Computed values

Task: estimate the PBE0 result for ferroelectric LiTaO3 (R3c).
Answer: calculated bandgap energy 6.19 eV
Experimentally, it has a band gap of 4.7 eV.

Q: What does r2SCAN meta-GGA give for HfTiNi (Ima2)?
A: The energy relative to competing phases is 35 meV per atom and the N(EF) is 0.68 per eV per atom.

Q: What does LAK give for HfZrSe₄ (R-3m) (pressurized to 6 GPa)?
A: The atomic volume is 21.6 Å3/atom.

Task: estimate the r2SCAN meta-GGA result for Cu₃Ti₂O₆ (C2/m).
Answer: atomic volume 12.1 Å3/atom

Task: estimate the r2SCAN meta-GGA result for Ca₆Au₂Pb (Immm).
Answer: density 5.06 g/cm³, energy relative to competing phases 43 meV per atom, cohesive energy Ec 3.09 eV atom⁻¹ and N(EF) 0.47 per eV per atom

Task: estimate the HSE (33% exact exchange) defect energies in mass action result for 10^18.1 cm⁻³ Be-doped GaAs from growth at 600 °C and anion share 0.42.
Answer: decimal logarithm of the hole number density per cubic centimetre 18.07 and supersaturation Δμ -0.425 eV

Q: What does DFT (PBEsol) give for hexagonal La₂O₂S (pressurized to 6 GPa)?
A: The atomic volume is 18.3 Å3/atom.
Measurements on La2O2S (P-3m1) at ambient pressure find a volume of 19.70 Å³/atom (diffraction).

Q: What does HSE06 hybrid DFT give for Mg₂Cd₃S₅ (R3m)?
A: The calculated smallest valence-to-conduction band separation at the same k-point is 2.66 eV.

Q: What does r2SCAN meta-GGA give for BaCa₂RhO₅ (Immm)?
A: The formation energy from the elements is -2.45 eV atom⁻¹.

Task: estimate the DFT (PBE) result for the (100) surface of PbSbO₂Br (I4mm) (7.9 Å slab).
Answer: mean nearest-neighbor separation 2.342 angstrom, slab thickness between the outermost nuclei 6.341 angstrom and shortest interatomic distance 1.979 angstrom

Q: What does AM05 give for half-Heusler TiCoSb (F-43m) (at 8 GPa) (remark: doubtful: the differences between the cells may be largely numerical noise or rounding)?
A: The lowest zone-center optical phonon frequency (negative if imaginary) is 264.9 1/cm.

Task: estimate the HSE06 hybrid DFT result for RbAlO2 (Fd-3m).
Answer: calculated bandgap energy 5.07 eV

Task: estimate the DFT (PBE) result for Ta₄Os₄Rh (P4/mmm).
Answer: density 18.28 g/cm³, energy relative to competing phases 67 meV per atom, cohesive energy Ec 8.23 eV atom⁻¹ and N(EF) 0.87 per eV per atom

Task: estimate the CHGNet 0.3.0 (machine-learned potential) result for rutile SnO2 (P42/mnm) (-3% biaxial strain in the (001) plane).
Answer: strain energy Es 16.54 meV per atom and half-trace of the in-plane stress tensor (compression negative) -7.207 GPa

Q: What does r2SCAN meta-GGA give for TlCl₂ (I4₁/a)?
A: The atomic volume is 31.9 Å3/atom.

Q: What does r²SCAN+rVV10 give for InSiTe₃ (P-31m) (remark: without LO-TO splitting)?
A: The highest phonon wavenumber at q = 0 (without LO–TO splitting) is 488 1/cm.

Q: What does r2SCAN meta-GGA give for Pt5GaP (P4/mmm)?
A: The magnetic moment per atom is 0.00 μB per atom.

Q: What does DFT (PBEsol) give for La₂CdAl₃ (Pmm2)?
A: The formation energy from the elements is -0.42 eV atom⁻¹.

Q: What does PBE0@PBE give for GaBPSb (P3m1) (+4.5% biaxial (0001) strain at constant perpendicular cell length)?
A: The calculated bandgap energy is 1.48 eV.

Q: What does HSE06 hybrid DFT give for K3Ag3Bi2 (R-3m)?
A: The calculated smallest valence-to-conduction band separation at the same k-point is 1.49 eV.

Task: estimate the r²SCAN+rVV10 result for Ag₂CdS₂ (I-42d).
Answer: magnetic moment per atom 0.00 μB per atom

Task: estimate the DFT (PBEsol) result for CsBiO₃ (Pm-3m).
Answer: calculated bandgap energy 0.00 eV

Q: What does r2SCAN meta-GGA give for Ni2ZnB (Amm2)?
A: The atomic volume is 9.8 Å3/atom.

Task: estimate the r²SCAN+rVV10 result for NaCo₂RuO₆ (R-3).
Answer: density 4.78 g/cm³ and cohesive energy Ec 4.86 eV atom⁻¹

Task: estimate the r2SCAN meta-GGA result for EuAlSiH (P3m1).
Answer: density 4.91 g/cm³, energy relative to competing phases -59 meV per atom, cohesive energy Ec 3.76 eV atom⁻¹ and N(EF) 0.04 per eV per atom

Task: estimate the r²SCAN+rVV10 result for vacancy-ordered double perovskite Cs₂TiI₆.
Answer: density 4.79 g/cm³, energy relative to competing phases -60 meV per atom and cohesive energy Ec 3.02 eV atom⁻¹

Q: What does PBE give for a Σ5(310) Ni bicrystal with Bi at the boundary?
A: The grain boundary formation energy is -0.008 J m-2, the GB segregation energy is -1.57 eV per solute, the embrittling potency of the solute is 1.73 eV per solute and the segregation energy of the most weakly bound segregant is -1.57 eV.

Task: estimate the DFT (PBE) result for alpha-Al (-0.5% (110) biaxial strain).
Answer: mean density of states in a window of roughly ±0.2 eV centred on EF 0.405 states/eV per atom, average electron speed at the Fermi level 14.29 10⁵ m/s, direction-averaged Drude plasma frequency 12.42 eV and product of resistivity and electron mean free path, averaged over directions 5.048 10⁻¹⁶ Ω m²
Measurements on unstrained Al (Fm-3m) find a plasma energy of 14.76 eV (Drude fit to measurements, epsilon infinity taken as 1) and a product of resistivity and mean free path of 7.6 10⁻¹⁶ Ω m² (single crystal, by Fuchs' model, residual resistivity against thickness).

Task: estimate the GFN1-xTB (tight binding) result for BN (Fmm2) (under uniaxial strain of +1.2% in the [100] direction) (remark: doubtful).
Answer: harmonic average of the effective mass of holes over crystal directions 1.378 m₀

Task: estimate the DFT (PBE) result for Na₃MnAsCl₂ (P4/nmm).
Answer: density 2.89 g/cm³, energy relative to competing phases 13 meV per atom and cohesive energy Ec 3.07 eV atom⁻¹

Task: estimate the r2SCAN meta-GGA result for Li4ZrNbN4 (P2/m).
Answer: density 4.59 g/cm³, cohesive energy Ec 4.88 eV atom⁻¹ and N(EF) 0.21 per eV per atom

Q: What does DFT (PBE) give for Y₃Ga₂N₅ (R-3m)?
A: The calculated bandgap energy is 0.57 eV.